DFT results

At the r2SCAN level, Sr3RhN3 [P63/m] shows a volume of 19.3 Å³ per atom.
According to HSE06, V3Mn [P4/mmm] has a volume of 12.2 Å³ per atom.
According to HSE06+D3(BJ), C3H5F5NNb [No. 33] has a volume of 13.2 Å³ per atom.
At the r2SCAN level, AlPd2La2 [No. 15] shows a volume of 23.2 Å³ per atom.
According to HSE06, AuK2H5 [No. 107] has a volume of 17.6 Å³ per atom.
According to r2SCAN, Co7Ir [Fm-3m] has a volume of 11.5 Å³ per atom.
According to CHGNet 0.3.0+D3(BJ) (machine-learned potential), 4H-tin disulfide (at 4.5 GPa) has a volume of 20.6 Å³ per atom.
At the r2SCAN level, MnNiS4 [No. 74] shows a volume of 17.9 Å³ per atom.
According to r2SCAN, half-Heusler SnPdHf has a volume of 21.1 Å³ per atom. In the lab, SnPdHf (F-43m) shows a volume of 20.83 Å³/atom (diffraction).
According to r2SCAN, Ta8W [I4/mmm] has a volume of 17.8 Å³ per atom.
At the LDA level, SrBaC2O6 [No. 6] shows a volume of 13.6 Å³ per atom.
According to r2SCAN, AgCo3Al4 [P4/mmm] has a volume of 12.5 Å³ per atom.
At the HSE06 level, Mn3NbO8 [C2/m] shows a volume of 10.1 Å³ per atom.
According to r2SCAN+rVV10, AmBrCl2 [No. 6] has a volume of 26.1 Å³ per atom.
According to HSE06, aragonite calcium carbonate has a volume of 11.4 Å³ per atom. In experiments on it, the volume is 11.36 Å³/atom (diffraction).
At the r2SCAN level, TiCsTe2 [No. 164] shows a volume of 34.2 Å³ per atom.
At the r2SCAN level, PbIn4Sr3 [No. 63] shows a volume of 31.6 Å³ per atom.
According to HSE06, Cu5Ni [No. 12] has a volume of 11.7 Å³ per atom.
At the PBEsol level, BiCdZnO6P [No. 62] shows a volume of 13.1 Å³ per atom.
At the r2SCAN+SOC level, Zn3S2Se [No. 160] shows a volume of 20.6 Å³ per atom.
At the r2SCAN level, Ca3N2 (calcium nitride) [No. 167] shows a volume of 18.1 Å³ per atom.
According to HSE06, Mg(SCN)2 [C2/c] has a volume of 18.6 Å³ per atom.
According to r2SCAN, RuCs2F2Br4 [No. 139] has a volume of 32.7 Å³ per atom.
According to r2SCAN+rVV10, AgSrTe2Se4 [No. 121] has a volume of 26.8 Å³ per atom.
According to PET-MAD-S 1.6 (machine-learned potential), Cd3SbBr3 [No. 221] (-3.6% biaxial strain in the (111) plane) has a volume of 27.2 Å³ per atom.
At the r2SCAN level, AuCu3I4 [No. 215] shows a volume of 28.9 Å³ per atom.
According to r2SCAN, LaYMg2 [P4/mmm] has a volume of 29.6 Å³ per atom.
At the r2SCAN level, Zn2Pt8Si [No. 12] shows a volume of 15.2 Å³ per atom.
According to SevenNet-l3i5 (machine-learned potential), CoIr3Zr4 [No. 6] has a volume of 18.1 Å³ per atom.
According to r2SCAN, Rh4La2As3P [No. 115] has a volume of 18.2 Å³ per atom.
According to r2SCAN, Sn4Ga [No. 12] has a volume of 26.0 Å³ per atom.
At the HSEsol level, Pt5Rh [No. 12] shows a volume of 14.5 Å³ per atom.